Calculated properties

PET-MAD-S 1.6 (machine-learned potential) gives Al2PAs (P3m1) (+2.4% biaxial strain in the (0001) plane) an average volume per atom of 22.6 A^3/atom.

DFT (r2SCAN) predicts that RhIrPt (I4mm) has a ρ of 18.84 g/cc, a decomposition energy ΔEd (compound minus competing phases) of 0 meV atom⁻¹ and a N(EF) of 1.15 per eV per atom.

r²SCAN+U gives Fe3VO6 (Ima2) a magnetization M of 0.00 Bohr magnetons per atom.

PBE+D3(BJ) gives a 2D sheet of monoclinic WMoS2Se2 (Pm, no. 6) (1 layer) a cleavage energy of 0.55 J m⁻².

DFT (r2SCAN) gives tetragonal Ca2FeAlAsO3 (P4/nmm, no. 129) a ρ of 4.44 g/cc, a decomposition energy ΔEd (compound minus competing phases) of -15 meV atom⁻¹, an energy of cohesion of 5.44 eV per atom and a N(EF) of 0.09 per eV per atom.

PET-OMAD-S (machine-learned potential) gives tetragonal HgCdTe2 (P-4m2, no. 115) (remark: without LO-TO splitting) an ω_max(Γ) of 146 1/cm.

Experiment gives AlN (phase not stated) a surface electron affinity of 1.9 eV (clean surface, approximate). HSE06@PBE predicts that the layered hexagonal AlN(11-20) surface (13.2 Å film) has a surface electron affinity (EA) of 2.21 eV.

DFT (r2SCAN) gives CsKCl2F2 (P4/mmm) an average volume per atom of 25.9 A^3/atom.

When Fe2TeO6 (P42/mnm) is measured, the volume is 10.71 Å³/atom (diffraction). r²SCAN+U+rVV10 gives monoclinic Fe2TeO6 (P2_1, no. 4) an average volume per atom of 10.7 A^3/atom.

r²SCAN+D4 predicts that triclinic (P3N3Br2Cl4)(Br2) (P1, no. 1) has a ρ of 2.59 g/cc and a decomposition energy ΔEd (compound minus competing phases) of 59 meV atom⁻¹.

DFT (PBEsol) gives beta-SrBr2 (Fm-3m, no. 225) a minimum optical phonon frequency ω_min at the Γ point (imaginary modes negative) of 107.6 1/cm, an isotropic average of the lattice thermal conductivity tensor at room temperature of 1.544 W/mK and a mean κ_lat of the monoisotopic crystal at room temperature of 1.547 W/mK.

DFT (r2SCAN) gives rhombohedral CaCN2 (R-3m, no. 166) (at 4 GPa) an orientationally averaged effective hole mass (harmonic average) of 0.825 m_e.

DFT (r2SCAN) gives cubic FeCoRhSi (F-43m, no. 216) a ρ of 8.39 g/cc, a decomposition energy ΔEd (compound minus competing phases) of 107 meV atom⁻¹, an energy of cohesion of 5.31 eV per atom and a N(EF) of 0.66 per eV per atom.

r²SCAN+rVV10 predicts that KZnPS4 (I-4) has a ρ of 2.66 g/cc and an energy of cohesion of 3.45 eV per atom.

DFT (r2SCAN) gives orthorhombic AcPaO4 (Pmmn, no. 59) a formation energy per atom of -3.93 eV per atom.

DFT (r2SCAN) gives cubic Ba3CaBr8 (P-43m, no. 215) a ρ of 4.08 g/cc, a decomposition energy ΔEd (compound minus competing phases) of 37 meV atom⁻¹ and an energy of cohesion of 4.02 eV per atom.

DFT (r2SCAN) predicts that ZrNi2Si2 (I4/mmm) has a ρ of 6.48 g/cc, an energy of cohesion of 5.71 eV per atom and a N(EF) of 0.51 per eV per atom.

r²SCAN+U gives cubic ZrVF6 (Fm-3m, no. 225) (gap: HSE06, wavelength: 589, thickness: 500) a theoretical Kane energy at the minimum direct band gap of 0.00 eV.

DFT (r2SCAN) gives tetragonal LuMn4Al8 (I4/mmm, no. 139) a noncollinear stabilization energy relative to the most stable collinear configuration of 0.0 meV per magnetic atom, a non-collinear energy gain ΔE at fixed cell and atomic positions of 0.0 meV per magnetic atom, an energy lowering from the most stable planar or collinear to a non-coplanar spin structure of 0.0 meV per magnetic atom, a stabilisation energy of the lowest-energy order found (collinear or non-collinear) with respect to the candidate's own magnetic order of 0.0 meV per magnetic atom, a net moment per magnetic atom from an unconstrained noncollinear calculation of 0.00 Bohr magnetons and a magnetisation with non-collinear order allowed of 0.00 T.

r²SCAN, of the electrons alone predicts that orthorhombic Au2GeS3 (Cmc2_1, no. 36) has an optical refractive index of 2.568 and a birefringence Δn of 0.319.

DFT (r2SCAN) gives hexagonal MnPdAs (P-62m, no. 189) a transport spin polarization of 76 %, a minimum plasma frequency over all directions of 3.00 eV, a highest Drude plasma frequency along any direction of 4.02 eV, a resistivity–MFP product of 23.5 10⁻¹⁶ Ω m², a ρλ figure of merit along the optimum axis of 16.6 10⁻¹⁶ Ω m² and a ρ × λ (worst-case axis) of 29.7 10⁻¹⁶ Ω m².

When LiF (Fm-3m) is measured, the density is 2.639 g/cm³ (single crystal, 298 K) and the cohesive energy is 202.11 kcal/mol (single crystal, 0 K). DFT (r2SCAN) predicts that cubic LiF (Pm-3n, no. 223) has a ρ of 1.77 g/cc, a decomposition energy ΔEd (compound minus competing phases) of 76 meV atom⁻¹ and an energy of cohesion of 4.32 eV per atom.

Measurements on CdSiP2 (I-42d) find a band gap of 2.2 eV. r²SCANh gives tetragonal CdSiP2 (I-42d, no. 122) a theoretical band gap of 2.07 eV.

rev-vdW-DF2 predicts that hexagonal BN (+1.6% uniaxial strain along [11-20]) has an E_strain of 5.719 meV atom⁻¹ and a uniaxial stress (tension positive) of 12.92 GPa.